Calculated properties

NaUCl₆ in R3, #146 was studied in r2SCAN+rVV10 (remark: the magnetic order is undecided), where its maximum local magnetic moment equals 1.09 μB, its μ_0M_s equals 0.05 T and its min(E_non-FM) − EFM equals 0.0 meV per magnetic atom.

Within HISS, Ba₃GeAlSn₂ in Imm2, #44 is found to have a calculated band gap of 0.0 eV.

NaMnAs in P4/nmm, #129 was studied in r²SCAN, where its net spin moment equals 0.0 Bohr magnetons per atom.

Mg₂CrN₃ in Cmc2₁, #36 was studied in r²SCAN, where its elastic modulus c44 equals 89.1 GPa, its elastic modulus c55 equals 87.9 GPa and its elastic modulus c66 equals 55.2 GPa.

Within HSE06, a (001)-oriented surface of Ti₃SnO₈ in P2, #3 (terminated by 2 O, with TiSn beneath, from the bulk band edges) is found to have a VBM depth below vacuum of 8.3 eV.

Ba₂TiO₃F in P4/nmm, #129 was studied in r2SCAN+U, where its heat of formation equals -3.3 eV per atom.

Sr₃Au₅ in Cmcm, #63 was studied in r²SCAN, where its Fermi-level DOS including spin-orbit effects equals 0.34 per eV per atom.

TiMn in Pm-3m was studied in r²SCAN, where its unscreened plasma energy of the conduction electrons equals 5.01 eV, its energy of the lowest plasmon mode equals 9.79 eV, its fraction of incident sunlight absorbed by an opaque specimen equals 44 %, its T_vis of a 10 nm film equals 28 % and its average interband dielectric loss factor ε″ over the 800–2500 nm band equals 33.

Within r2SCAN with spin–orbit coupling, SrS₃ in P-42₁m, #113 is found to have an undoped thermopower at 900 K with ∇T along a of -431 μV/K and an undoped c-axis Seebeck coefficient at 900 K of -506 μV/K.

Nb₂Mo₂O₁₁ in Pmn2₁, #31 was studied in r²SCAN, where its calculated density equals 4.34 g/cm3, its signed distance to the hull of all other phases (positive above) equals 17 meV per atom and its atomisation energy per atom equals 6.13 eV per atom.

ZrO(NO₂)₂ in Imm2, #44 was studied in r2SCAN+rVV10, where its net spin moment equals 0.0 Bohr magnetons per atom.

Within r²SCAN, Tl₂RuF₆ in C2/m, #12 is found to have an energy above the convex hull of 0.0 meV per atom, an atomisation energy per atom of 3.82 eV per atom, a calculated density of 7.07 g/cm3 and a SOC-corrected formation energy of -2.024 eV per atom.

Within r2SCAN+rVV10, RbAtBr2 in R-3m is found to have a principal EFG component Vzz at the Br site of 39.6 ×10²¹ V/m², a η of the EFG at Br of 0.00, a magnitude of CQ(Br) of 296 MHz and a highest Br NQR frequency of 148 MHz.

LiNbO3-type ZnGeO₃ (+1% [11-20] uniaxial strain) was studied in r²SCAN, where its frequency of the lowest Γ-point optical mode (negative values denote imaginary frequencies) equals 124.8 cm⁻¹, its orientationally averaged electronic relative permittivity εr,∞ equals 4.315 and its n∞ (orientational average) equals 2.077.

Ti₆CSb₂ in P-62m, #189 was studied in SevenNet-l3i5 (machine-learned potential), where its shear modulus (VRH average) equals 51.88 GPa, its Young's modulus E in the Hill approximation equals 138.6 GPa, its elastic modulus C11 equals 206.3 GPa, its elastic modulus C12 equals 132.5 GPa, its elastic modulus C13 equals 108.8 GPa and its elastic modulus C33 equals 166.9 GPa.

CBr₄ in I-42m, #121 was studied in GW (G0W0 from HSE06), where its calculated lowest direct band-gap energy E_dir equals 6.305 eV and its median photon energy of the optical transitions equals 13.21 eV.

ZrB₃ in P-6m2, #187 was studied in r²SCAN, where its calculated density equals 5.36 g/cm3, its signed distance to the hull of all other phases (positive above) equals 72 meV per atom, its atomisation energy per atom equals 6.79 eV per atom and its density of states at the Fermi level equals 0.09 per eV per atom.

La₂Co₃Ge₅ in Ibam, #72 was studied in r²SCAN, where its heat of formation equals -0.5 eV per atom.

Within r²SCAN, Sr4Zr3SnO12 in P4/mmm (at 2 GPa) is found to have a unit-cell parameter a of 4.120 Å, a lattice parameter c of 16.41 Å, a calculated density of 5.572 g/cm3, a nearest-neighbor distance averaged over all atoms of 2.217 Å and an average Sn-site bond length (6 nearest neighbors) of 2.042 Å.

Within r²SCAN, AgGa₆Sn in P-1, #2 is found to have a Fermi-level DOS including spin-orbit effects of 0.36 per eV per atom.

MgZnW₂N₄ in P-3m1, #164 was studied in r²SCAN, where its basal-plane hole effective mass equals 0.41 m_0 and its hole mass parallel to the c-axis equals 0.85 m_0.

Interstitial O in PbTi3O7 in P21/m (in the growth that favours it most) was studied in r2SCAN with HSE06 band edges (remark: further charges may be stable), where its formation energy at the VBM for charge state 0 equals 2.43 eV, its formation energy at the VBM for charge state -1 equals 4.05 eV and its formation energy at the VBM for charge state -2 equals 5.22 eV.

anti-K2NiF4-type Ba₄Bi₂O was studied in r2SCAN+rVV10, where its bulk modulus equals 37 GPa.

P-3m1 CaMg2Sb2(10-11) on P42/mnm TiO2(101), fit 4 was studied in r2SCAN+rVV10, where its interfacial work of separation equals 1.01 J/m2, its shortest nearest-neighbour distance across the interface equals 2.01 Å and its interface dipole equals -0.839 eV.

V₆ZnGa₂ in P-1, #2 was studied in r²SCAN, where its (ρλ)_max (worst transport axis) equals 41.6 ×10⁻¹⁶ Ω m².

AgPtSbO₆ in P-31c, #163 was studied in r²SCAN, where its principal EFG component Vzz at the O site equals -12.8 ×10²¹ V/m², its η of the EFG at O equals 0.39, its magnitude of CQ(O) equals 7.93 MHz and its highest O NQR frequency equals 2.31 MHz.

KCdNpCl₆ in P-31c, #163 was studied in r2SCAN+rVV10, where its net spin moment equals 0.4 Bohr magnetons per atom.

TlYSnBr₆ in P-31c, #163 was studied in r2SCAN+rVV10, where its 6s-projected electron count per Tl site in the occupied bands equals 2.0, its Tl 6s-band center vs. VBM (occupied states) equals -3.88 eV, its 6p-projected electron count per Tl site in the occupied bands equals 0.8, its 4d-projected electron count per Y site in the occupied bands equals 1.7, its 5s-projected electron count per Sn site in the occupied bands equals 2.0 and its Sn 5s-band center vs. VBM (occupied states) equals -4.90 eV.

Ba₆CeO₈ in Fm-3m, #225 was studied in r²SCAN, where its bulk modulus equals 74 GPa.

Ni₅Sn in C2/m, #12 (AFM stacking of FM (010) layers) was studied in r²SCAN, where its calculated density equals 9.612 g/cm3 and its nearest-neighbor distance averaged over all atoms equals 2.460 Å.

Ca5Ag2N2 in C2/m was studied in r2SCAN+rVV10, where its heat of formation equals -0.6 eV per atom.

Measurements on Nb (Im-3m) find a volume of 18.56 Å³/atom (diffraction). Within MACE-MPA-0 (machine-learned potential), Nb in Im-3m, #229 is found to have an average volume per atom of 18 A^3/atom.